{"compound": "AlCoCu2", "space_group": "#99", "method": "MACE-MPA-0 (machine-learned potential)", "C44 [GPa]": 105.5, "Poisson's ratio (Hill)": 0.346}
{"compound": "InAlO3", "space_group": "#160", "method": "PBE", "GH [GPa]": 86.25, "Hill-averaged Young's modulus [GPa]": 223.6, "C11 [GPa]": 286.5, "C12 [GPa]": 141.8, "C13 [GPa]": 121.8}
{"compound": "barium fluoride (BaF2)", "space_group": "#189", "method": "HSE06", "mean atomic volume [Å3/atom]": 17.9, "measured": "BaF2 (Fm-3m): volume 19.86 Å³/atom (diffraction)"}
{"compound": "AlBN2", "space_group": "#156", "method": "PBE", "calculated band gap [eV]": 4.31}